1. SbPO4 [P21/m]: BEEF-vdW volume 15 Å³ per atom
2. BaHgO₂ [R-3m], ε_biax = -0.5% in the (0001) plane: DFT-PBEsol volume 23 Å³ per atom [measured: unstrained BaHgO2 (P6322): volume = 20.59 Å³/atom (diffraction)]
3. cubic ReO₃ [Pm-3m], ε_biax = +2.4% in the (001) plane: rev-vdW-DF2 volume 14 Å³ per atom [measured: unstrained ReO3 (Pm-3m): volume = 13.02 Å³/atom (diffraction)]
4. RbAuO [I4/mmm]: DFT-PBE volume 25 Å³ per atom
5. Cs₃Au₃As₂ [Cmce]: r2SCAN+rVV10 volume 34 Å³ per atom
6. antiperovskite Sc₃AlC: DFT (r2SCAN) volume 18 Å³ per atom
7. SrGaSnH [P3m1], +1.5% uniaxial strain parallel to [0001]: PBE+D3 volume 22 Å³ per atom [measured: unstrained SrGaSnH (P3m1): volume = 22.59 Å³/atom (diffraction)]
8. Cs2NiF6 [Fm-3m]: r2SCAN+U volume 20 Å³ per atom
9. K₂NaBF₆ [Fm-3m]: DFT (r2SCAN) volume 12 Å³ per atom
10. cubic BaF2 [Fm-3m]: vdW-DF volume 20 Å³ per atom [measured: volume = 19.86 Å³/atom (diffraction)]
11. ZrTaN₂ [P6₃/mmc]: DFT (r2SCAN) volume 11 Å³ per atom
12. Be₂BC [R3m]: DFT (r2SCAN) volume 8 Å³ per atom
13. TiTaAl2 [I4/mmm]: PET-OMAD-S (machine-learned potential) volume 16 Å³ per atom
14. AgBiHgI₆ [C2]: r2SCAN+rVV10 volume 37 Å³ per atom
15. KCrO₂ [I-42d]: DFT (r2SCAN) volume 15 Å³ per atom [measured: KCrO2 (R-3m): volume = 11.97 Å³/atom (diffraction)]
16. CaMgPb₂ [Fm-3m]: DFT-PBEsol volume 27 Å³ per atom